DFT-PBEsol gives luzonite-type InGa3P4 (P-43m) a computed band gap of 1.17 eV.
PBE+D3(BJ) predicts that Al2PSb (P3m1) has a computed band gap of 0.33 eV.
DFT-r2SCAN gives Mn3FeB4 (Pm) a magnetic moment of 1.03 μB/atom.
DFT-r2SCAN predicts that Ti2Ta3Al2C3 (R-3m) has a magnetic moment of 0.00 μB/atom.
DFT-r2SCAN predicts that MgTaNb (Cmme) has a volume of 18.9 Å³/atom.
DD-r²SCANH with spin-orbit coupling gives Rb2PbF6 (P-3m1) a computed band gap of 8.68 eV.
DFT-r2SCAN predicts that BaSrNbMoO6 (P4/nmm) has a largest atomic moment of 1.32 μB, a magnetisation of 0.00 T, a size of the spin polarisation at Fermi level of 0.0 % and a lead of parallel spins over the best other order of -188.5 meV per magnetic atom.
r²SCAN+rVV10 predicts that SrCaSi (Pnma) has a volume of 29.9 Å³/atom. In experiments on SrCaSi (Pnma), the volume is 30.63 Å³/atom (diffraction).
DFT-PBE predicts that RbSbS2 (P-1) has a formation energy of -0.73 eV/atom.
DFT (LDA) gives NaCl-type KBr a Poisson's ratio (Hill average) of 0.295, a longitudinal speed of sound in a polycrystal of 3.309 km/s, a transverse speed of sound in a polycrystal of 1.784 km/s and an elastic Debye temperature of 186.2 K. Experimentally, it has a Poisson's ratio of 0.276 (298 K, adiabatic, Hill average of single-crystal elastic constants, ultrasonic), a longitudinal speed of sound of 3.08 km/s (at 298 K), a transverse speed of sound of 1.685 km/s (NaCl structure, polycrystal, derived from elastic constants and density, VRH average) and a Debye temperature of 174 K (cubic).
DFT-PBEsol gives GeSiO4 (F-43m) (at 1.5 GPa) a static dielectric constant of 4.3.
DFT-HSE06 gives Pr6O8(O2) (P1) (remark: 4f levels left out) a computed band gap of 5.14 eV.
DFT-r2SCAN predicts that Zr6Ni6TlPb5 (C222) has a density of 9.96 g/cm³, an energy above competing phases of 29 meV/atom, a cohesive energy of 4.79 eV/atom and a states at Fermi level of 0.33 per eV per atom.
isotropic Eliashberg theory in PBEsol predicts that InTe-II has a superconducting temperature by isotropic Eliashberg theory of 1.7 K. As measured, InTe (Fm-3m) has a superconducting temperature of 3.5 K (NaCl type, metastable, retained from high pressure, approximate).
DFT-r2SCAN predicts that Ca3Fe2O6 (I4/mmm) has a largest atomic moment of 3.54 μB, a magnetisation of 0.00 T and a lead of parallel spins over the best other order of -290 meV per magnetic atom.
r²SCAN+rVV10 gives WOClF (Immm) a volume of 16.1 Å³/atom.